| Compound | Space group | System | Method | Remark | Volume per atom [Å3/atom] | experiment |
|---|---|---|---|---|---|---|
| AlB2-type molybdenum diboride | - | - | SevenNet-0 (machine-learned potential) | - | 8.9 | volume = 8.27 Å³/atom (diffraction) |
| GeSiC2 | P-4m2 | - | MACE-MPA-0+D3(BJ) (machine-learned potential) | - | 11.2 | - |
| CsVN2 | No. 227 | +1% uniaxial strain along [110] | PET-OMat-S+D3(BJ) (machine-learned potential) | - | 18.3 | - |
| W2MoReSe8 | No. 44 | +3% biaxial strain in the (010) plane | r²SCAN+D3(BJ) | - | 21.3 | - |
| Sc5HfAl6 | No. 71 | - | DFT-r2SCAN | - | 19.0 | - |
| Co4Mn9O26 | No. 150 | - | r²SCAN+U+rVV10 | - | 10.7 | - |
| Sr2PtSn3 | No. 8 | - | DFT-r2SCAN | - | 27.4 | - |
| MgSi0.5Ge0.5As2 | No. 122 | randomly mixed alloy | DFT-r2SCAN | - | 24.0 | - |
| Fr2MoOI5 | No. 107 | - | DFT-r2SCAN | not the ground state | 44.4 | - |
| Ba3Zn2Sb2As2 | No. 12 | - | r²SCAN+rVV10 | - | 30.5 | - |
| RbKZnS | No. 216 | - | SevenNet-0 (machine-learned potential) | - | 31.4 | - |
| Sr2Ag5Sn3 | Ibam | - | DFT-r2SCAN | - | 24.9 | - |
| LaAl | No. 57 | - | DFT-r2SCAN | - | 26.7 | - |
| Mg2SnCdSe4 | No. 12 | +0.75% biaxial strain in the (010) plane | DFT-HSE06 | - | 23.0 | - |
| Sr2Mn3(HPO4)2(PO4)2 | No. 14 | - | r²SCAN+U | - | 12.1 | volume = 12.03 Å³/atom (296 K, diffraction) |
| BaCd | No. 221 | - | PET-MAD-S 1.6 (machine-learned potential) | - | 37.6 | - |